Simulation summary

Within r2SCAN, NaMnFeAs₂ (I4̄m2, no. 119) is found to have a volume of 20 Å³/atom.

murashkoite (iron(III) phosphide) was studied in PBE, where its volume equals 11 Å³/atom. Experiment gives it a volume of 11.80 Å³/atom (diffraction).